DFT results

Formula  Space group  Method  Result  experiment
CsSr2Br5  I4/mcm  HSE06  calculated band gap 5.79 eV  -
Nowotny–Juza lithium zinc phosphide  -  LDA  calculated band gap 1.09 eV  band gap 2.12 eV (95 K)
Li2CoFe3O6  C2/m  r²SCAN+U  calculated band gap 1.00 eV  -
Nb12AlGe2Sb  Fm-3  PBEsol  rigidity modulus 60 GPa; Young's modulus 162 GPa  -